Simulation summary

YVGe(100) slab in No. 129, thickness t = 9.6 Å by LDA -> DOS near EF (about ±0.2 eV) 1.165 states/eV per atom, largest atomic spin magnetic moment 0.000 μB
Ag2Au8Al in No. 12 by r2SCAN -> real part of the dielectric constant at a wavelength of 633 nm -15, imaginary part of the relative permittivity at 633 nm 4.8
BaTiO3 in P-3m1 by r2SCAN (remark: has imaginary modes; without LO-TO splitting) -> maximum zone-center phonon frequency (no LO-TO splitting) 764 cm⁻¹ [experiment: BaTiO3 (P4mm): highest zone-centre phonon = 515 cm⁻¹ (single crystal, Raman)]
TiCuGe in No. 62 by r2SCAN -> plasma energy ħω_p along a 3.0 eV, plasma frequency along the b axis 2.1 eV, plasma frequency ωp along c 2.3 eV
ZnY2GeO6 in No. 148 by PBEsol -> Hill shear modulus 47.99 GPa, VRH Young's modulus 129.4 GPa, elastic tensor component C11 272.3 GPa, elastic tensor component C12 154.3 GPa, elastic tensor component C13 65.87 GPa
marrite (AgPbAsS3), V_S defect, 4e position (0.28, 0.05, 0.16), grown under conditions most conducive to this defect by r2SCAN with HSE06 band edges (remark: further charges may be stable) -> defect formation enthalpy with the Fermi energy at midgap 1.08 eV
CaScSn6 in No. 123 by r2SCAN -> magnitude of the Sc quadrupole coupling constant 3.66 MHz, highest-frequency Sc NQR line 0.784 MHz
IrGe4(0001) [P3121] on TlI(010) [Cmcm] by r2SCAN+rVV10 -> minimum distance across the interface d_min 2.81 Å